Calculated properties

Formula & Space group & Case & experiment & Theory & Remark & Result \\
\hline
K3Mn2Cl7 & I4/mmm & - & density = 2.45 g/cm³ (K3Mn2Cl7 type, tetragonal, pycnometry) & r2SCAN+U & - & crystal density 2.46 g cm⁻³; energy relative to competing phases 14 meV atom⁻¹ \\
c-boron nitride & - & - & shear modulus = 410 GPa (zincblende, ceramic, resonance ultrasound spectroscopy with micromechanics correction), Young's modulus = 850 GPa (cubic, polycrystal, bulk, 100 nm indent depth, nanoindentation), Poisson's ratio = 0.15 (cubic), Knoop hardness = 4700 kgf/mm², or 46.09 GPa (cubic, HK 50) & rev-vdW-DF2 & - & isotropic shear modulus μ (Hill approximation) 383.4 GPa; Young's modulus (Voigt–Reuss–Hill average) 858.0 GPa; energy difference ΔE with respect to the wurtzite phase -19.00 meV atom⁻¹; Poisson's ratio (Voigt–Reuss–Hill average) 0.119; hardness (Vickers, empirical estimate) 57.90 GPa \\
beta-elemental tin & - & biaxially strained by +1.5% in the (001) plane & unstrained Sn (I41/amd): band gap = 0 eV (a metal, no gap) & DFT-LDA & - & theoretical electronic band gap 0.00 eV \\
YTiO2N & P6_3/mmc & - & - & r2SCAN+rVV10 & - & V/N 12.4 Å^3/atom \\
TiCuAl2 & P-6m2 & - & - & DFT (r2SCAN) & - & C13 74.21 GPa; C33 260.4 GPa; C44 95.83 GPa; orientationally averaged unscreened plasma frequency 4.260 eV; unscreened plasma energy in the basal plane 5.064 eV; c-axis Drude plasma frequency 1.780 eV \\
ordered In0.5Ga0.5N & P3m1 & +2.4% equibiaxial strain in (0001), other strain components zero & In0.5Ga0.5N (alloy, wurtzite, P63mc): band gap = 1.75 eV (film, 295 K, optical absorption) & HSE06@PBE & - & theoretical electronic band gap 1.18 eV \\
Tb6OsPt & P2_1/m & - & - & DFT (r2SCAN) & - & V/N 27.1 Å^3/atom \\
Mo4PdP5 & P6_3/mmc & - & - & a learned potential, at 300 K with vibrations, on a structure that the potential relaxed and DFT didn't & - & V(300 K) from an ML potential including phonons 14.53 Å^3/atom \\
hcp yttrium & - & - & - & PET-OMat-S (machine-learned potential) & - & lowest optical phonon frequency at Γ (imaginary shown as negative) 77.20 cm^-1 \\
ZrTa2C3 & I4/mmm & - & - & RPBE & - & electronic density of states near the Fermi level (within about 0.2 eV) 0.306 states/eV per atom \\
LiTaSiO5 & C2/c & - & - & DFT (r2SCAN) & - & crystal density 5.14 g cm⁻³; E_coh per atom 6.53 eV atom⁻¹ \\
tin triphosphide & R-3m & - & - & r2SCAN+rVV10 & - & bulk modulus B 52 GPa \\
tin(II) oxide & Pbca & - & - & a calculation of effective masses (r2SCAN on HSE06's structure, without spin-orbit coupling) & - & avg. mh* 0.79 m_e; electron effective mass for density of states calculations 0.74 m_e; m*e along the lightest axis 0.32 m_e; electron effective mass in the heaviest direction 1.13 m_e; CB to CB+1 separation ΔE at the CBM k-point 0.50 eV; hole DOS mass 1.57 m_e \\
Ti2N2BrCl & Pc & - & - & G0W0 with the Bethe-Salpeter equation (from r2SCAN) & - & theoretical Eg^opt (G0W0+BSE) 3.21 eV; lowest direct excitonic transition energy from G₀W₀ and the Bethe–Salpeter equation 3.27 eV; theoretical exciton binding energy Eb accounted for in the optical band gap 0.55 eV \\
Hf5Rh2Au4Sn6 & Cm & - & - & DFT (r2SCAN) & - & ΔHf -0.57 eV atom⁻¹ \\
NbHS2 & P6_3/mmc & temperature: 300, bands: hse06, carriers: holes, doping: 19 & - & phonons at Γ and the response to a field (r2SCAN+rVV10) & - & static permittivity entered in the AMSET transport calculation 10.1; effective polar optical phonon energy 51 meV \\
LiAlS2 & Pna21 & - & - & PBE0 & - & theoretical electronic band gap 6.06 eV \\
Na2Pd3Ge(0001) surface & R-3m & - & - & r2SCAN+rVV10 & - & surface energy per unit area 1.16 J/m^2 \\
ZrBrCl2 & Cmcm & - & - & optB86b-vdW & - & total magnetic moment per atom 0.00 μ_B/atom \\
3R-zirconium(II) chloride & - & - & - & HSE06+D3 & - & theoretical electronic band gap 1.38 eV \\
Y2Zr2Te5 & P-3m1 & wavelength: 800, thickness: 10 & - & PBE, from the optical spectrum & - & plasma frequency of the Drude term 2.81 eV \\
AlScIn2N4 & I-4m2 & - & - & DFT (r2SCAN) & - & V/N 11.4 Å^3/atom \\
ordered Sn0.375Si0.125Ge0.5 & P3m1 & neutral Sn-site vacancy (site 1 of 3), 32-atom simulation cell, with respect to the elemental phases & - & DFT-LDA & doubtful: it includes the strain energy of another functional's geometry & E_f 2.91 eV \\
Mg2InTaO6 & R3 & - & - & DFT (r2SCAN) & - & theoretical minimum direct energy gap 4.54 eV \\